Calculated properties

SrPdZnGa2 in I-4m2 by DFT (r2SCAN) -> bulk modulus K 69 GPa
Al₂Ta₃N in #213 by DFT (r2SCAN) -> bulk modulus K 227 GPa
AgMg₆Sc in #123 by DFT (r2SCAN) -> bulk modulus K 48 GPa
MgSe in #194 by DFT (r2SCAN) -> bulk modulus K 53 GPa; vs expt.: MgSe (Fm-3m): bulk modulus = 62.8 GPa (powder, energy-dispersive X-ray diffraction under pressure)